Compound & Symmetry & System & Theory & Atomic volume [Å3/atom] & measured \\
\hline
Cl5FRb2Ru & I4mm, no. 107 & - & r2SCAN+rVV10 & 25.5 & - \\
Na3Sc3SnSe8 & R-3m & - & r2SCAN+rVV10 & 24.1 & - \\
Ru0.75Ni0.25Si & P213, no. 198 & randomly mixed alloy & DFT (r2SCAN) & 12.5 & - \\
HgCN2 (mercuric cyanamide) & R-3m, no. 166 & - & vdW-DF2 & 15.7 & HgCN2 (P21/c): volume = 15.25 Å³/atom (diffraction) \\
Hf4Ir7Si6 & Im-3m, no. 229 & - & DFT (r2SCAN) & 15.2 & - \\
Sc2OsSn & P4/mmm & - & DFT (r2SCAN) & 19.9 & - \\
Ca3Pd & Pnma & - & DFT (r2SCAN) & 31.5 & - \\
Bi2Po2Se & R-3m, no. 166 & - & r2SCAN+rVV10 & 34.1 & - \\
In3Mg & P4/mmm, no. 123 & - & DFT (r2SCAN) & 24.5 & - \\
CF2Y2 & P-3m1, no. 164 & - & DFT (LDA) & 14.0 & - \\
Rh2O3 (dirhodium trioxide) & Ia-3, no. 206 & - & DFT (r2SCAN) & 10.9 & - \\
hcp iridium & P63/mmc, no. 194 & biaxially strained by +1.2% in the (11-20) plane & hybrid DFT (HSE06) & 14.3 & unstrained Ir (Fm-3m): volume = 14.15 Å³/atom (diffraction) \\
MoO2 & Pnma & - & r2SCAN+U & 11.9 & MoO2 (P21/c): volume = 10.83 Å³/atom (diffraction) \\
CuGeSiP3 & Cm & Cm order with 57% unlike pairs & PET-MAD-S 1.6 (machine-learned potential) & 18.5 & - \\
Co2GdPSi & I4mm, no. 107 & - & DFT (r2SCAN) & 14.3 & - \\
BaSr2BPO3 & P63mc & - & MACE-MPA-0 (machine-learned potential) & 20.0 & - \\
Al2SeO6 & Pnnm & - & DFT (r2SCAN) & 9.4 & - \\
PoSnZr & P4/nmm, no. 129 & - & r2SCAN+rVV10 & 25.5 & - \\
N3NiSi2 & Cmc21, no. 36 & - & DFT (r2SCAN) & 9.8 & - \\
BeAgVO4 & I-4 & - & DFT (r2SCAN) & 12.9 & - \\
GeIn5 & Cmmm, no. 65 & - & DFT (r2SCAN) & 25.5 & - \\
ordered Sc0.5Al0.5N & Pmc21, no. 26 & - & DFT (r2SCAN) & 12.1 & - \\
AgF9K3Mg2 & C2/m, no. 12 & - & DFT (r2SCAN) & 13.8 & - \\
Ba4Ni & Pm-3m, no. 221 & - & MS-B86bl & 52.2 & - \\
CoLaP & I41md, no. 109 & - & DFT (r2SCAN) & 19.6 & - \\
Na2CdSnS4 & C2 & - & DFT (LDA) & 25.1 & - \\
Ti5MoZn4 & P4/mmm & - & DFT (r2SCAN) & 15.6 & - \\
As4MnNi3Sr2 & P-4m2, no. 115 & - & DFT (r2SCAN) & 17.9 & - \\
Al4N3P & P3m1, no. 156 & under 6 GPa pressure & DFT (PBEsol) & 12.0 & - \\
ScTe4 & P4/mcc & - & r2SCAN+rVV10 & 31.2 & - \\
Ni2O6SiTi & P21/c, no. 14 & - & r2SCAN+U & 10.4 & - \\
NiPd2Te6 & P-31m, no. 162 & - & r2SCAN+rVV10 & 23.9 & - \\